First-principles data

r²SCAN+rVV10 with HSE06 band edges predicts that interstitial H in Cu3TaTe4 [P-43m] has a no-phonon line energy for hole trapping by the defect in charge state -1 of 0.90 eV, a relaxation energy for hole capture in charge state -1 of 0.14 eV, a mean phonon energy of the q → q + 1 hole-capture transition with q = -1 of 17 meV, a Huang–Rhys factor (lower bound) for hole capture in the -1 charge state of 8.3, a classical barrier ΔE_b for non-radiative hole capture in the -1 charge state of 1.07 eV and a vertical emission energy for radiative hole capture by the -1 state of 0.76 eV.

r²SCAN+rVV10 predicts that amorphous Ge20Sb14Se66 (remark: a learned potential made the glass) has a phonon heat capacity C_v(500 K) in the harmonic approximation of 0.292 J/g·K and a phonon heat capacity C_v(600 K) in the harmonic approximation of 0.294 J/g·K.

HSEsol predicts that the (010) surface plane of NbAlSc2O7 [Cm, no. 8] (4.4 Å thin film) has a VBM depth below vacuum of 6.6 eV.

r²SCAN with HSE06 band edges predicts that fluorine replacing oxygen in beta-dicalcium silicate [P21/c, no. 14] (4e site (0.28, 0.51, 0.06)) has an ε(1+/1−) − E_v of 5.27 eV and an E_c − ε(1+/1−) of 1.37 eV.

r²SCAN+rVV10 gives C14H12N2O6Zn [C2/c, no. 15] an elastic stiffness constant C11 of 40.4 GPa, an elastic stiffness constant C12 of 34.2 GPa, an elastic stiffness constant C13 of 11.3 GPa, an elastic stiffness constant C22 of 49.5 GPa, an elastic stiffness constant C23 of 19.0 GPa and an elastic stiffness constant C33 of 53.9 GPa.

Experiment gives Ca2(C2O4)Cl2·2H2O (C2/m) a highest zone-centre phonon of 3351 cm⁻¹ (powder, FTIR in KBr pellet). r2SCAN predicts that Ca2(C2O4)Cl2·2H2O [C2/m, no. 12] (remark: without LO-TO splitting) has a highest phonon wavenumber at q = 0 (without LO–TO splitting) of 3480 cm-1.

r2SCAN predicts that Cr2TaB6 [P6/mmm, no. 191] has a maximum integrated spin magnetization within an atomic sphere of 2.15 μB.

DD-RSH-CAM predicts that O vacancy in InGeO3 [P-31m] has an ε(2+/1+) − E_v of 2.18 eV, an E_c − ε(2+/1+) of 1.90 eV, an ε(1+/0) − E_v of 2.26 eV and an E_c − ε(1+/0) of 1.82 eV.

PBEsol predicts that CsBaIrH6 [F-43m] (remark: doubtful) has a directionally averaged hole effective mass (harmonic mean) of 7.415 mₑ.

LDA gives NpGe3 [P4/mmm, no. 123] a net magnetization of 0.0 μB per atom.

r2SCAN predicts that InRa2SbO6 [Fm-3m, no. 225] has an E_above_hull of 0.0 meV per atom, an atomization energy per atom of 4.81 eV/atom, a mass per unit volume of 8.82 g/cm3 and a SOC-corrected formation energy of -2.312 eV/atom.

r2SCAN gives Li2SiF6 (lithium hexafluorosilicate) [P321, no. 150] a Kurtz–Perry effective second-harmonic generation coefficient d_KP of 0.00 pm/V, a largest second-harmonic generation d coefficient for all-parallel polarisations of 0.01 pm/V and a Miller's delta of 0.005 pm/V.

r²SCAN+rVV10 predicts that CuAg2SbO4 [P1, no. 1] has a mass per unit volume of 7.36 g/cm3, an energy above the convex hull of competing phases of 49 meV per atom, an atomization energy per atom of 3.98 eV/atom and a D(E_F) of 0.16 per eV per atom.

r²SCAN shifted to the HSE06 gap predicts that Ca2HfSnN4 [P2/m] has a long-wavelength refractive index of 2.59, an ε_∞ of 6.69, a real refractive index (589 nm) of 2.78, a double refraction at long wavelengths of 0.188, a birefringence at a wavelength of 589 nm of 0.276 and a photon energy at which the direct absorption coefficient reaches 1 μm⁻¹ of 2.48 eV.

r2SCAN predicts that Rb3EuV2O8 [P-3m1] has a theoretical bandgap energy of 0.7 eV.

r2SCAN gives CdC2O4 [P21/c] a √⟨u²⟩ per Cartesian component for Cd at 298 K of 0.106 Å, a √⟨u²⟩ per Cartesian component for C at 298 K of 0.095 Å and a √⟨u²⟩ per Cartesian component for O at 298 K of 0.115 Å.